Simulation summary

With DFT-r2SCAN, we obtain for orthorhombic Cu1 Pb1 S3 Sc1 (Cmcm) (remark: without LO-TO splitting) a maximum zone-center phonon frequency (no LO-TO splitting) of 308 cm^-1.
With r²SCAN+rVV10, we obtain for orthorhombic Br2 Sn1 (Pnma) (remark: without LO-TO splitting) a maximum zone-center phonon frequency (no LO-TO splitting) of 181 cm^-1.
With r²SCAN+rVV10, we obtain for orthorhombic Na2 Pd1 S2 (Cmc2<sub>1</sub>) (remark: without LO-TO splitting) a maximum zone-center phonon frequency (no LO-TO splitting) of 335 cm^-1.
Experimentally, Na2S2 (P63/mmc) has a highest zone-centre phonon of 450 cm⁻¹ (powder, Raman). With DFT-r2SCAN, we obtain for beta-Na<sub>2</sub>S<sub>2</sub> (remark: without LO-TO splitting) a maximum zone-center phonon frequency (no LO-TO splitting) of 450 cm^-1.
With DFT-PBEsol, we obtain for BaCu2S2 (I4/mmm) (remark: without LO-TO splitting) a maximum zone-center phonon frequency (no LO-TO splitting) of 301 cm^-1.
Calculations on hexagonal N3 Ta1 V2 (P-6m2) with DFT-PBEsol (remark: without LO-TO splitting) yield a maximum zone-center phonon frequency (no LO-TO splitting) of 662 cm^-1.
Measurements on Be1 Te1 (F-43m) find a highest zone-centre phonon of 461 cm⁻¹ (film, Raman scattering). With DFT (LDA), we obtain for cubic Be1 Te1 (F-43m) (at p = 6 GPa) (remark: without LO-TO splitting) a maximum zone-center phonon frequency (no LO-TO splitting) of 542 cm^-1.
With DFT-PBEsol, we obtain for tetragonal Al2 Ca1 S4 (I-4) (remark: without LO-TO splitting) a maximum zone-center phonon frequency (no LO-TO splitting) of 464 cm^-1.
With DFT-PBEsol, we obtain for trigonal Al1 B2 N2 P1 (P3m1) (remark: without LO-TO splitting) a maximum zone-center phonon frequency (no LO-TO splitting) of 1038 cm^-1.
Calculations on hcp Ru (P6<sub>3</sub>/mmc) (at p = 1.5 GPa) with GFN1-xTB (tight binding) (remark: without LO-TO splitting) yield a maximum zone-center phonon frequency (no LO-TO splitting) of 207 cm^-1.
Calculations on B2 YZn (Pm-3m) with MACE-MPA-0 (machine-learned potential) (remark: without LO-TO splitting) yield a maximum zone-center phonon frequency (no LO-TO splitting) of 131 cm^-1.
With DFT-PBEsol, we obtain for trigonal Al3 Ga1 Sb4 (P3m1) (remark: without LO-TO splitting) a maximum zone-center phonon frequency (no LO-TO splitting) of 324 cm^-1.
Calculations on cubic Be1 Te4 Zn3 (P-43m) with r²SCAN+rVV10 (remark: without LO-TO splitting) yield a maximum zone-center phonon frequency (no LO-TO splitting) of 419 cm^-1.
In experiments on H9 K2 Re1 (P-62m), the highest zone-centre phonon is 1994 cm⁻¹ (powder, Raman spectroscopy). Calculations on hexagonal H9 K2 Re1 (P-62m) with DFT-r2SCAN (remark: without LO-TO splitting) yield a maximum zone-center phonon frequency (no LO-TO splitting) of 2077 cm^-1.
With r²SCAN+rVV10, we obtain for trigonal Br3 Cl3 Cs2 Ge2 (P3m1) (remark: without LO-TO splitting) a maximum zone-center phonon frequency (no LO-TO splitting) of 267 cm^-1.
With DFT-r2SCAN, we obtain for trigonal Al3 Cu1 Ni1 (P3m1) (remark: without LO-TO splitting) a maximum zone-center phonon frequency (no LO-TO splitting) of 391 cm^-1.
With DFT-PBEsol, we obtain for cubic Ag1 Mo3 (Pm-3m) (remark: without LO-TO splitting) a maximum zone-center phonon frequency (no LO-TO splitting) of 236 cm^-1.
With DFT-PBEsol, we obtain for hcp Y (P6<sub>3</sub>/mmc) (+0.5% (0001) biaxial strain) (remark: without LO-TO splitting) a maximum zone-center phonon frequency (no LO-TO splitting) of 156 cm^-1.
Calculations on trigonal Al2 B1 P3 (P3m1) with DFT-PBEsol (remark: without LO-TO splitting) yield a maximum zone-center phonon frequency (no LO-TO splitting) of 704 cm^-1.
With DFT-r2SCAN, we obtain for tetragonal Ag1 Br2 Na1 (P4/mmm) (remark: without LO-TO splitting) a maximum zone-center phonon frequency (no LO-TO splitting) of 167 cm^-1.
With PBE+D3, we obtain for SnGeO4 (Cmmm) (+2.4% uniaxial strain along [010]) (remark: without LO-TO splitting) a maximum zone-center phonon frequency (no LO-TO splitting) of 715 cm^-1.
With MACE-MPA-0 (machine-learned potential), we obtain for hexagonal Be (P6<sub>3</sub>/mmc) (remark: without LO-TO splitting) a maximum zone-center phonon frequency (no LO-TO splitting) of 681 cm^-1.
With DFT-PBEsol, we obtain for rhombohedral Hg1 O2 Sr1 (R-3m) (remark: without LO-TO splitting) a maximum zone-center phonon frequency (no LO-TO splitting) of 653 cm^-1.
Calculations on tetragonal Ca1 Li2 O4 Pb1 (I-42m) with MACE-MPA-0 (machine-learned potential) (remark: without LO-TO splitting) yield a maximum zone-center phonon frequency (no LO-TO splitting) of 504 cm^-1.